Simulation summary

Within r²SCAN, BaMg2AuIn in I4mm is found to have an Im ε_inter at ħω = 0.5 eV of 56, an Im ε_inter at ħω = 0.75 eV of 37, an Im ε_inter at ħω = 1 eV of 28, an Im ε_inter at ħω = 1.25 eV of 19, an Im ε_inter at ħω = 1.5 eV of 16 and an Im ε_inter at ħω = 2 eV of 15.

Within r²SCAN, ordered Sn0.125Si0.875C in R3m is found to have a frequency of the lowest Γ-point optical mode (negative values denote imaginary frequencies) of 80.72 cm^-1, an orientation-averaged phonon thermal conductivity at 300 K of 155.3 W m-1 K-1, a κ_L perpendicular to c at 300 K of 203.5 W m-1 K-1, a κ_L along the c axis at 300 K of 58.86 W m-1 K-1 and a directionally averaged lattice thermal conductivity at 300 K without isotope scattering of 190.2 W m-1 K-1.

C12H8O10P2W2 in P-1 was studied in r2SCAN+rVV10 shifted to the HSE06 gap, where its refractive index in the long-wavelength limit equals 2.08, its optical dielectric constant equals 4.31, its RI at 589 nm equals 2.22, its birefringence in the long-wavelength limit equals 0.137, its birefringence value (Δn) at λ = 589 nm equals 0.176 and its Abbe's number equals 9.7.

galaxite (MnAl2O4) was studied in vdW-DF2, where its C33 equals 244 GPa, its C44 equals 96.5 GPa and its C66 equals 96.5 GPa. Experimentally, MnAl2O4 (Fd-3m) has a C44 of 124.9 GPa (single crystal, Brillouin scattering).

A pair made of an As dopant on a Si site and a Mg dopant on a Si site in quartz (SiO2) in P3221 was studied in PBE0 (remark: the host may rearrange around As_Si–Mg_Si(+2); the host may rearrange around As_Si–Mg_Si(+1)), where its (2+/+) CTL above the VBM equals 1.00 eV.

1T-ZrTe2 in P-3m1 was studied in PBEsol + SOC, where its critical temperature for superconductivity with Coulomb parameter μ* = 0.10 equals 0.36 K and its critical temperature for superconductivity with Coulomb parameter μ* = 0.16 equals 0.00 K.

CuGaTe2 in R3m was studied in r2SCAN+rVV10, where its N_3d(E_F) of Cu in states/(eV·Cu atom) equals 0.11, its N_4s(E_F) of Ga in states/(eV·Ga atom) equals 0.073, its N_4p(E_F) of Ga in states/(eV·Ga atom) equals 0.042, its N_5s(E_F) of Te in states/(eV·Te atom) equals 0.010 and its N_5p(E_F) of Te in states/(eV·Te atom) equals 0.14.

Within r²SCAN, Au2NbAl in P4/mmm is found to have a bare plasma frequency ω_pl of 6.17 eV, a Fermi velocity v_F (rms) of 6.95 ×10⁵ m/s, an interconnect figure of merit ρλ of 9.62 ×10⁻¹⁶ Ω m², a smallest principal plasma frequency of 5.22 eV, a maximum plasma energy ħω_p of 6.59 eV and a figure of merit ρλ along the optimal transport axis of 8.39 ×10⁻¹⁶ Ω m².

Within r²SCAN, Y6PtCu5 in Cmmm is found to have an yttrium 4d occupation number per atom of 2.2, an E_F-referenced center of mass of the occupied Y 4d partial DOS of -2.12 eV, a platinum 5d occupation number per atom of 9.0, an E_F-referenced center of mass of the occupied Pt 5d partial DOS of -3.65 eV, a copper 3d occupation number per atom of 9.7 and an E_F-referenced center of mass of the occupied Cu 3d partial DOS of -3.10 eV.

Cd3SbBrCl2 in Pm was studied in GGA-PBEsol, where its electron effective mass equals 0.17 m_0.

Within r2SCAN+rVV10, Fm-3m ScSb(100) on I4/mmm WSi2(001) is found to have an interfacial work of separation of 1.56 J m-2, a shortest film–substrate distance of 2.52 Å and a work function difference (ScSb minus WSi2) of -0.31 eV.

Fe4AlGe(001) surface in C2/m was studied in r²SCAN, where its γ_surf equals 1.62 J m-2.

Within r2SCAN+rVV10 shifted to the HSE06 gap, C26H20N2O2S4 in P-1 is found to have a refractive index in the long-wavelength limit of 2.10, an optical dielectric constant of 4.42, a RI at 589 nm of 2.69, a birefringence in the long-wavelength limit of 0.748, a birefringence value (Δn) at λ = 589 nm of 1.685 and an E_onset (direct absorption, α = 1/μm) of 1.48 eV.

C13H9IN2O6 in P-1 was studied in r2SCAN+rVV10, where its electron effective mass equals 13.00 m_0.

Within mBEEF, IrCo3Ag in R3m (remark: doubtful: it includes the strain energy of another functional's geometry) is found to have a formation enthalpy of 0.16 eV atom⁻¹.

Within r²SCAN, Zn(NH3)CO3 in Pna21 (remark: signs depend on the cell's orientation) is found to have a d32 coefficient for second-harmonic generation of 0.68 pm/V, a d31 coefficient for second-harmonic generation of -0.55 pm/V and a d33 coefficient for second-harmonic generation of 0.34 pm/V.